Computed values

* ScPd2O4 (I41/a): r²SCAN reflectance (λ = 450 nm) 30 %, reflectance (λ = 550 nm) 23 %, reflectance (λ = 633 nm) 20 %, reflectance (λ = 650 nm) 20 %
* ZnSrO2 (I-4m2): r²SCAN V/N 13.2 A^3/atom [experiment: ZnSrO2 (Pnma): volume = 13.90 Å³/atom (diffraction)]